When Cl3GeNa (No. 161) (+2.25% biaxial strain in the (0001) plane, other dimensions held) is calculated with r²SCAN, the softest optical mode frequency at q = 0 (negative if unstable) is 37.23 cm⁻¹, the average ε∞ is 2.578, the static refractive index n(0) averaged over directions is 1.606 and the birefringence n∥ − n⊥ relative to the optic axis is -0.039.
When the Nb-Fe-In compound NbFe2In (No. 225) (+2% biaxial strain in the (110) plane, other dimensions held) is calculated with HSE, the softest optical mode frequency at q = 0 (negative if unstable) is 166.2 cm⁻¹.
When the Sc-Nb-Mn compound ScNb2Mn3 (No. 123) (at 2 GPa) is calculated with MACE-MPA-0 (machine-learned potential), the softest optical mode frequency at q = 0 (negative if unstable) is 87.23 cm⁻¹.
When BiCs2F5O (No. 107) is calculated with r²SCAN, the softest optical mode frequency at q = 0 (negative if unstable) is 40.74 cm⁻¹, the average ε∞ is 2.221, the static refractive index n(0) averaged over directions is 1.490 and the birefringence n∥ − n⊥ relative to the optic axis is 0.034.
When the Li-Pd-Sn compound LiPd2Sn (No. 225) (on the lattice of ZrPd2Sn) is calculated with r²SCAN, the softest optical mode frequency at q = 0 (negative if unstable) is 60.78 cm⁻¹.
We ran r²SCAN on thortveitite-type Ge2In2O7 (+1.5% biaxial strain in the (001) plane, other dimensions held) and found that its softest optical mode frequency at q = 0 (negative if unstable) is 53.76 cm⁻¹, its average ε∞ is 3.643 and its static refractive index n(0) averaged over directions is 1.909.
We ran rev-vdW-DF2 on h-BN (No. 194) (at 4 GPa) and found that its softest optical mode frequency at q = 0 (negative if unstable) is 71.44 cm⁻¹, its isotropic average of the lattice thermal conductivity tensor at 300 K is 295.9 W m⁻¹ K⁻¹, its in-plane (⊥ c) lattice thermal conductivity at 300 K is 433.8 W m⁻¹ K⁻¹ and its orientation-averaged phonon thermal conductivity at 300 K for isotopically pure material is 352.6 W m⁻¹ K⁻¹. As measured, BN (P63/mmc) at ambient pressure has a thermal conductivity of 390 W/(m K) (polycrystal, in the basal plane, 295 K, steady state). As measured, BN (hexagonal, P63/mmc) at ambient pressure has a thermal conductivity of 60 W/(m K) (ceramic).
When the Sr-Ni-Ag-Zn compound SrNiAgZn2 (No. 63) is calculated with r²SCAN, the softest optical mode frequency at q = 0 (negative if unstable) is 56.03 cm⁻¹.
We ran PBEsol+D3(BJ)-ATM on ClH2K3 (No. 164) and found that its softest optical mode frequency at q = 0 (negative if unstable) is 73.34 cm⁻¹, its average ε∞ is 2.705, its static refractive index n(0) averaged over directions is 1.645 and its birefringence n∥ − n⊥ relative to the optic axis is 0.001.
When W2TiMoSe8 (tungsten titanium molybdenum selenide) (No. 25) is calculated with rVV10, the softest optical mode frequency at q = 0 (negative if unstable) is 20.55 cm⁻¹.
When MgHgS2 (magnesium mercury sulfide) (No. 26) is calculated with SevenNet-l3i5 (machine-learned potential), the softest optical mode frequency at q = 0 (negative if unstable) is 26.30 cm⁻¹.
When GdSnN (gadolinium tin nitride) (No. 129) (at 1 GPa) is calculated with HSEsol, the softest optical mode frequency at q = 0 (negative if unstable) is 26.71 cm⁻¹.